Tables give the first electron affinity of tantalum as 0.33 eV.

Thorium has a first electron affinity of 0.61 eV.

What is the first electron affinity of zirconium? It is 0.43 eV.

The first electron affinity of the chromium atom is 0.68 eV.

The first electron affinity of the potassium atom is 0.50 eV.

What is the first electron affinity of vanadium? It is 0.53 eV.

The first electron affinity of platinum is 2.13 eV.

What is the first electron affinity of xenon? It is zero or negative, since the atom doesn't bind an extra electron.

What is the first electron affinity of argon? It is zero or negative, since the atom doesn't bind an extra electron.

What is the first electron affinity of helium? It is zero or negative, since the atom doesn't bind an extra electron.